DFT results

Formula & Space group & System & expt. & Method & Atomic volume [Å³ per atom] \\
\hline
ordered Al0.75Ga0.25P0.25Sb0.75 & #38 & - & - & HSE06 & 26.9 \\
Al4CO4 & #36 & [001] axis strained uniaxially by +2.25% & unstrained Al4CO4 (Cmc21): volume = 12.46 Å³/atom (diffraction) & PBEsol & 12.6 \\
PbZrO3 & Amm2 & +1.5% uniaxial strain along [001] & unstrained PbZrO3 (Amm2): volume = 14.36 Å³/atom (diffraction) & HSE06 & 14.7 \\
NaSbBr2F4 & #84 & - & - & r2SCAN & 21.6 \\
intermetallic Ba2AuCu & #225 & - & - & vdW-DF-cx & 29.3 \\
Te2Se & #186 & [1-100] axis strained uniaxially by +3% & - & LDA & 28.2 \\
intermetallic RhPdAgIn & #216 & - & - & r2SCAN & 16.2 \\
LaPtSbO6 & #149 & - & - & SevenNet-l3i5 (machine-learned potential) & 14.4 \\